Simulation summary

Within r2SCAN+rVV10, La4SiAsS2 in P2/m, monoclinic is found to have an electrons per atom (filled shells, La 5d) of 2.0, an electrons per atom (filled shells, La 4f) of 0.2, a band centre from the Fermi level (filled shells, La 4f) of -2.10 eV, an electrons per atom (filled shells, Si 3p) of 3.0, a band centre from the Fermi level (filled shells, Si 3p) of -1.21 eV and an electrons per atom (filled shells, As 4s) of 1.5. a cubic YPd3(100)/tetragonal Cu2ZnGeTe4(001) junction was studied in r2SCAN+rVV10 (remark: this method failed a lab check: work of separation), where its work of separation equals 2.44 J/m². Within r2SCAN meta-GGA, La3Ru2Zn9 in Immm, orthorhombic is found to have a width of hyperbolic range of 0.00 eV and a mean interband ε2 from 800 to 2500 nm of 50. Within r2SCAN+rVV10, Ce2TeS2 in P-3m1, trigonal is found to have a field gradient Vzz (Te) of 0.15 ×10²¹ V/m², a field gradient's asymmetry (Te) of 0.00, a field gradient Vzz (S) of -0.80 ×10²¹ V/m², a field gradient's asymmetry (S) of 0.00, a quadrupole coupling size (S) of 1.35 MHz and a highest NQR line (S) of 0.675 MHz. TeSe2 in R-3m, rhombohedral was studied in r2SCAN+rVV10, where its bulk over shear modulus equals 2.02, its longitudinal sound speed equals 2.97 km/s, its transverse sound speed equals 1.62 km/s, its mean sound speed equals 1.81 km/s, its Debye temperature equals 177 K and its minimum lattice thermal conductivity equals 0.37 W/(m K). Within mBEEF, SnC6Si in Amm2 is found to have a calculated band gap of 0.00 eV. Within LMBJ, NaLaSe2 in P-3m1, trigonal is found to have a calculated smallest direct gap of 2.909 eV. Within r2SCAN meta-GGA, Ir2Pt in Immm (on the lattice of Ir2Ni) is found to have a lowest optical phonon at the zone centre (negative if imaginary) of 143.4 cm⁻¹, an electron-phonon coupling constant λ of 0.348 and an electrons' mean free path at 300 K of 9.546 nm. Within HSE06 hybrid DFT, SiGe5O12 in Cm, monoclinic (at 1.5 GPa) is found to have a calculated smallest direct gap of 5.654 eV. BaSrAg2P2 in P-3m1, trigonal was studied in N12, where its volume equals 23.5 Å³/atom. Within r2SCAN meta-GGA, PtCuZn2 in Pmmn is found to have a mean Bader basin volume (Pt) of 19.6 Å³, a mean Bader basin volume (Cu) of 11.7 Å³ and a mean Bader basin volume (Zn) of 11.2 Å³. filled skutterudite CeFe4P12 in Im-3 was studied in B3LYP, where its spin moment of Ce equals 0.88 μB. Conduction electrons in double perovskite Ca2AlNbO6 was studied in HSE06 + SOC, where its Seebeck coefficient at 600 K (doping 1e+18 per cm³) equals -745 μV/K, its Seebeck coefficient at 600 K (doping 1e+19 per cm³) equals -547 μV/K, its Seebeck coefficient at 600 K (doping 1e+20 per cm³) equals -354 μV/K and its Seebeck coefficient at 600 K (doping 1e+21 per cm³) equals -183 μV/K. MnCuAuGa in F-43m, cubic was studied in r2SCAN meta-GGA, where its states at Fermi level with spin-orbit coupling equals 0.33 per eV per atom. La2ZnTi2O8 in P-4m2, tetragonal was studied in r2SCAN meta-GGA, where its rms displacement along one axis at 0 K (La) equals 0.032 Å, its rms displacement along one axis at 0 K (Zn) equals 0.045 Å, its rms displacement along one axis at 0 K (Ti) equals 0.038 Å and its rms displacement along one axis at 0 K (O) equals 0.058 Å. cubic SrHfO3 in Pm-3m, cubic was studied in PBE0, where its calculated least direct gap equals 6.39 eV, its calculated band gap with spin-orbit coupling equals 6.04 eV, its density equals 7.46 g/cm³ and its energy above competing phases equals 40 meV/atom. In the lab, it shows a band gap of 6.1 eV (cubic perovskite). In the lab, SrHfO3 (Pnma) shows a band gap of 6.1 eV (film, spectroscopic ellipsometry). In the lab, SrHfO3 (orthorhombic perovskite, Pnma) shows a density of 7.6 g/cm³. Within HSE06 + SOC, electrons in ZnRe2O8 in P-3m1 is found to have a Seebeck coefficient at 900 K (doping 1e+18 per cm³) of -846 μV/K, a Seebeck coefficient at 900 K (doping 1e+19 per cm³) of -647 μV/K, a Seebeck coefficient at 900 K (doping 1e+20 per cm³) of -449 μV/K and a Seebeck coefficient at 900 K (doping 1e+21 per cm³) of -250 μV/K. Within r2SCAN+U shifted to the HSE06 gap, SrMgNiF6 in P-31c, trigonal is found to have a refractive index at long wavelengths of 1.43, an electronic permittivity of 2.06, a refractive index at 589 nm of 1.44, a birefringence at long wavelengths of 0.004, a birefringence at 589 nm of 0.004 and a Abbe number of 93. F-43m ZnTe(100) on I-43m Ca4Al6O13(100) was studied in r2SCAN+rVV10, where its work of separation equals 0.757 J/m², its shortest distance across equals 1.93 Å and its interface dipole equals 1.35 eV. BiGeTe3 in P-31m, trigonal was studied in Boltzmann equation in r2SCAN+D4, where its share of the lattice thermal conductivity that is tunnelling between modes at 300 K by the Boltzmann equation in r2SCAN equals 4.09 %, its mean lattice thermal conductivity at 300 K by the Boltzmann equation in r2SCAN equals 2.03 W/(m K), its mean width of the phonons, as a share of their frequency, in r2SCAN with dispersion forces at 300 K equals 1.7 %, its lattice thermal conductivity in r2SCAN with dispersion forces at 300 K in the worst direction equals 0.721 W/(m K) and its ratio of the best direction's lattice thermal conductivity to the worst's at 300 K by the Boltzmann equation in r2SCAN equals 3.73. CuScSnSe3 in P21/m was studied in r2SCAN meta-GGA, where its electrons per atom (filled shells, Cu 3d) equals 9.7, its band centre from the valence band top (filled shells, Cu 3d) equals -2.25 eV, its electrons per atom (filled shells, Sc 3d) equals 1.7, its electrons per atom (filled shells, Sn 5s) equals 1.9, its band centre from the valence band top (filled shells, Sn 5s) equals -6.09 eV and its electrons per atom (filled shells, Sn 5p) equals 1.6. Cs3RbPo2 in P-4m2 was studied in HSE06 hybrid DFT, where its calculated band gap equals 2.09 eV. Within r2SCAN+U, triplite Mn2(PO4)F is found to have a density of 3.87 g/cm³ and an energy above competing phases of -40 meV/atom. The (10-13) surface of ScHf2N3 in P-3m1 was studied in r2SCAN+rVV10, where its work function equals 2.76 eV. Within r2SCAN meta-GGA, Sr2MoO5 in P1 (remark: signs depend on the cell's orientation) is found to have a piezoelectric strain coefficient (d11) of -6.1 pC/N, a piezoelectric strain coefficient (d12) of 2.8 pC/N, a piezoelectric strain coefficient (d13) of 1.1 pC/N, a piezoelectric strain coefficient (d14) of 0.3 pC/N, a piezoelectric strain coefficient (d15) of 0.1 pC/N and a piezoelectric strain coefficient (d16) of 0.1 pC/N. NaAc2InTe4 in P2/m, monoclinic was studied in r2SCAN+rVV10, where its calculated band gap equals 0.83 eV. Within r2SCAN meta-GGA, Y4Ti3GeO14(10-17) in R-3m, rhombohedral is found to have a surface energy of 1.37 J/m2. Within r2SCAN meta-GGA, LiSm2OsO6 in P2_1/c, monoclinic is found to have an elastic constant (C44) of 93.1 GPa, an elastic constant (C55) of 69.2 GPa, an elastic constant (C66) of 62.8 GPa, an elastic constant (C15) of 3.9 GPa, an elastic constant (C25) of -1.6 GPa and an elastic constant (C35) of -3.2 GPa. Sr2RuCuO6(100) in I4/m, tetragonal (5.2 Å thick) was studied in DFT (PBEsol), where its surface ionization energy equals 4.86 eV. La2CuAl6Si4 in R-3m was studied in r2SCAN meta-GGA, where its mean interband ε2 from 800 to 2500 nm equals 18. CoCrO4 in Cmcm, orthorhombic was studied in HSE06 hybrid DFT, where its largest atomic moment equals 2.61 μB, its magnetisation equals 0.00 T and its lead of parallel spins over the best other order equals -3 meV per magnetic atom. Within r2SCAN meta-GGA, BaLaMg10 in Pmmm, orthorhombic (remark: metallic, and in good metals electrons carry most of the heat) is found to have a bulk over shear modulus of 1.45, a longitudinal sound speed of 4.96 km/s, a transverse sound speed of 2.97 km/s, a mean sound speed of 3.29 km/s, a Debye temperature of 324 K and a minimum lattice thermal conductivity of 0.66 W/(m K).